Computed values

| Crystal | Symmetry | System | Functional | Result | observed |
|---|---|---|---|---|---|
| monoclinic Pb2LuSbO6 | P21/c, No. 14 | - | DFT-r2SCAN | average volume per atom 14.0 A^3/atom | - |
| hexagonal SrPd3In2 | P6mm, No. 183 | - | phonons alone in r2SCAN, at 300 K | electron MFP at 300 K from r²SCAN 22.1 nm | - |
| K2NiF4-type strontium orthotitanate | - | - | DFT-r2SCAN | calculated band gap 2.45 eV | band gap = 3.5 eV (powder, UV-Vis against BaSO4) |
| monoclinic Ac2Te3Cl | P21/c, No. 14 | - | r2SCAN+D4 | ΔEf -2.05 eV/atom | - |
| Sb2Se3 (antimony selenide) | - | sheet | SCAN | VBM depth below vacuum 5.40 eV | - |
| hexagonal Lu2CS | P63/mmc, No. 194 | - | DFT-r2SCAN | magnetic moment 0.00 μB/atom | - |
| orthorhombic Li3Pt3H4 | Pmmm, No. 47 | - | DFT-r2SCAN | density 10.91 g/cm³; energy relative to the most stable decomposition products 22 meV/atom; crystal binding energy relative to isolated atoms 3.58 eV/atom; density of states at the Fermi level 0.16 per eV per atom | - |
| trigonal LaYO3 (lanthanum yttrium oxide) | P-3m1, No. 164 | - | r2SCAN+D3(BJ)-ATM | ΔEf -3.77 eV/atom | - |
| tetragonal ZnCN2 (zinc cyanamide) | I-42d, No. 122 | - | r2SCAN+D4 | density 3.40 g/cm³; energy relative to the most stable decomposition products -126 meV/atom | - |
| perovskite MgCNi3 | - | -1.2% biaxial strain in the (001) plane | PET-OMat-S (machine-learned potential) | average volume per atom 10.9 A^3/atom | - |
| cubic Li2NdCd | Fm-3m, No. 225 | - | DFT-r2SCAN | density 5.13 g/cm³; energy relative to the most stable decomposition products 69 meV/atom; density of states at the Fermi level 0.99 per eV per atom | - |
| rhombohedral LiBiS2 | R-3m, No. 166 | - | DFT-HSE06 | calculated smallest direct gap 2.02 eV | - |